LaCuSb2 (P4/nmm): theory against experiment

Debye temperature. Calculations give 245.3 K with GGA-PBEsol. Measurements give 231 K (with a measured composition of LaCu₀.₉₇Sb₂, from the low-temperature heat capacity, on a single crystal).

Lattice constant c. Calculations give 10.59 Å with r²SCAN, 10.39 Å with GGA-PBE and 10.19 Å with GGA-PBEsol. Experiment gives 10.373 Å (295 K, powder XRD with Si standard).

Lattice constant a. Calculations give 4.36 Å with r²SCAN, 4.342 Å with GGA-PBEsol and 4.404 Å with GGA-PBE. Experiment gives 4.367 Å (295 K, powder XRD with Si standard).

Superconducting temperature. Calculations give 0.2 K with isotropic Eliashberg theory in PBEsol, 0.89 K with r2SCAN, by Allen and Dynes formula, 0 K with PBEsol with spin–orbit coupling, 1.2 K with isotropic Eliashberg theory in r2SCAN, 0.72 K with r²SCAN, 0.87 K with r2SCAN, by McMillan's formula, 2 K with anisotropic Eliashberg theory in r2SCAN and 0.6 K with anisotropic Eliashberg theory in PBEsol. Experiment gives 1 K (by resistivity, magnetisation and heat capacity, on a single crystal).

Band gap. Calculations give 0.00 eV with GGA-PBE, 0.00 eV with PBE+D3, 0.00 eV with r²SCAN, 0.00 eV with HSE, 0.00 eV with LDA, 0.00 eV with BLYP, 0.00 eV with r2SCAN+SOC, 0.00 eV with GGA-PBEsol, 0.00 eV with BEEF-vdW and 0.00 eV with r2SCAN+rVV10. In the lab it is 0 eV (a metal, no gap).